DFT results

DFT (PBEsol) gives KSrP (F-43m, No. 216) an electron effective mass of 0.23 m0.
hybrid DFT (HSE06) predicts that CuSiAsTe (R3m, No. 160) has a lowest Γ-point phonon frequency excluding acoustic modes (imaginary reported as negative) of 51.92 cm-1.
HSE06+D3(BJ) gives GeO2 (P-3m1) a theoretical smallest direct gap of 5.508 eV. When GeO2 (rutile, P42/mnm) is measured, the band gap is 4.68 eV (10 K, optical absorption).
r²SCAN+rVV10 gives Au3HfTe4 (P-43m, No. 215) a per-atom electron population of the occupied Au(5d) states of 9.7, a gold 5d band centre (filled states only, Fermi level at zero) of -4.36 eV, a per-atom electron population of the occupied Hf(5d) states of 3.1, a hafnium 5d band centre (filled states only, Fermi level at zero) of -2.53 eV, a per-atom electron population of the occupied Te(5s) states of 1.9 and a tellurium 5s band centre (filled states only, Fermi level at zero) of -11.22 eV.
DFT (r2SCAN) gives Zn5Ga (P4/mmm, No. 123) (remark: elastically unstable) a density ρ of 7.40 g cm⁻³.
DFT (r2SCAN) predicts that the Ge(Y)–Al(Y) pair in cubic Y2O3 (Ia-3, No. 206) (remark: some electrons of Al_Y–Ge_Y(-3) may be the host's own) has a (-/3-) level relative to the valence band maximum of 4.50 eV.
DFT (r2SCAN) gives USi3 (Pm-3m, No. 221) (remark: without LO-TO splitting) a highest Γ-point phonon frequency of 307 cm-1.
r²SCAN+U+rVV10 predicts that MoF4 (I4/m, No. 87) has a modulus of elasticity in shear of 31 GPa and an E of 75 GPa.
DFT (r2SCAN) gives Sc2ZrPd4Si4 (Immm, No. 71) an interband ε_2 averaged over 800–2500 nm of 25.
DFT (PBEsol) predicts that Zr3NbAl2C2 (P-6m2, No. 187) has an enthalpy of formation of -0.68 eV atom⁻¹.
DFT (r2SCAN) predicts that the (10-13) Ba3SrTa2O9 surface (P6_3/m, No. 176) (remark: may be polar) has a surface energy per unit area of 1.02 J m⁻².
r²SCAN+rVV10 gives cubic TaC(100) on a cubic YH2(111) substrate an interfacial work of separation of 2.07 J m⁻², a minimum distance across the interface d_min of 2.02 Å and a V_CPD of 0.743 eV.
rSCAN gives TiW3CN3 (P3m1, No. 156) a DOS within ~0.2 eV of E_F of 0.418 states/eV per atom.
hybrid DFT (HSE06) gives Si19.8Al18.3O52.1N9.9 glass (remark: a learned potential made the glass) a theoretical bandgap energy with band tails included of 4.803 eV.
DFT (r2SCAN) gives the (101) aragonite-type NdBO3 surface (2 O termination above Nd, from the bulk band edges) (remark: 4f levels left out) a valence band maximum below the vacuum level of 5.98 eV.
r²SCAN+rVV10 predicts that TlCaBiI6 (P312) has an energy above the convex hull of 32 meV/atom, an atomisation energy per atom of 2.74 eV atom⁻¹, a density ρ of 5.06 g cm⁻³ and a formation energy with SOC of -0.915 eV atom⁻¹.